Calculated properties

r2SCAN run on MgIr2O6 (space group P42/mnm, No. 136) finished: wavenumber shift per unit pressure of the highest-lying mode = 5.2 cm-1/GPa, Grüneisen parameter γ_i of the highest-wavenumber mode = 1.56, min. Grüneisen γ (modes ≥ 50 cm-1) = -3.6, volumetric elastic modulus = 224 GPa
r2SCAN run on ScTaO4 (space group Pnc2, No. 30) finished: wavenumber shift per unit pressure of the highest-lying mode = 4.0 cm-1/GPa, Grüneisen parameter γ_i of the highest-wavenumber mode = 0.86, min. Grüneisen γ (modes ≥ 50 cm-1) = -2.01, volumetric elastic modulus = 185 GPa
r2SCAN run on CdZnGe2P4 (space group I-4) finished: wavenumber shift per unit pressure of the highest-lying mode = 6.8 cm-1/GPa, Grüneisen parameter γ_i of the highest-wavenumber mode = 1.36, min. Grüneisen γ (modes ≥ 50 cm-1) = -0.8, volumetric elastic modulus = 79 GPa
r²SCAN+rVV10 run on CaMn2Sb2 (space group P-3m1) finished: wavenumber shift per unit pressure of the highest-lying mode = 4.3 cm-1/GPa, Grüneisen parameter γ_i of the highest-wavenumber mode = 0.99, min. Grüneisen γ (modes ≥ 50 cm-1) = 0.99, volumetric elastic modulus = 48 GPa [experiment: bulk modulus = 42 GPa (single crystal, single-crystal XRD in a diamond anvil cell below 5.4 GPa)]
r2SCAN run on Ag2BiO3 (space group Pnn2, No. 34) finished: wavenumber shift per unit pressure of the highest-lying mode = 10.4 cm-1/GPa, Grüneisen parameter γ_i of the highest-wavenumber mode = 2.14, volumetric elastic modulus = 105 GPa
r2SCAN run on Na2Gd2MgSi4O12F2 (space group P21/c, No. 14) finished: wavenumber shift per unit pressure of the highest-lying mode = 5.9 cm-1/GPa, Grüneisen parameter γ_i of the highest-wavenumber mode = 0.52, min. Grüneisen γ (modes ≥ 50 cm-1) = 0.2, volumetric elastic modulus = 97 GPa
r2SCAN run on Cu2InGaS4 (space group I-42m, No. 121) finished: wavenumber shift per unit pressure of the highest-lying mode = 7.0 cm-1/GPa, Grüneisen parameter γ_i of the highest-wavenumber mode = 1.55, min. Grüneisen γ (modes ≥ 50 cm-1) = -0.9, volumetric elastic modulus = 80 GPa
r2SCAN run on Ba3Bi2O7 (space group I4/mmm, No. 139) finished: wavenumber shift per unit pressure of the highest-lying mode = 5.2 cm-1/GPa, Grüneisen parameter γ_i of the highest-wavenumber mode = 1.12, min. Grüneisen γ (modes ≥ 50 cm-1) = -0.01, volumetric elastic modulus = 104 GPa
r2SCAN run on Co20Al3B6 (space group Fm-3m, No. 225) finished: wavenumber shift per unit pressure of the highest-lying mode = 4.7 cm-1/GPa, Grüneisen parameter γ_i of the highest-wavenumber mode = 1.78, min. Grüneisen γ (modes ≥ 50 cm-1) = 1.38, volumetric elastic modulus = 220 GPa
r²SCAN+U run on MnSO3 (space group R-3, No. 148) finished: wavenumber shift per unit pressure of the highest-lying mode = 5.7 cm-1/GPa, Grüneisen parameter γ_i of the highest-wavenumber mode = 0.40, min. Grüneisen γ (modes ≥ 50 cm-1) = -1.5, volumetric elastic modulus = 68 GPa
r²SCAN+rVV10 run on In3AlSb4 (space group I-42m, No. 121) finished: wavenumber shift per unit pressure of the highest-lying mode = 8.9 cm-1/GPa, Grüneisen parameter γ_i of the highest-wavenumber mode = 1.42, min. Grüneisen γ (modes ≥ 50 cm-1) = -0.6, volumetric elastic modulus = 49 GPa
r2SCAN run on Fe3Ni4 (space group Immm, No. 71) finished: wavenumber shift per unit pressure of the highest-lying mode = 3.1 cm-1/GPa, Grüneisen parameter γ_i of the highest-wavenumber mode = 2.11, min. Grüneisen γ (modes ≥ 50 cm-1) = 1.0, volumetric elastic modulus = 196 GPa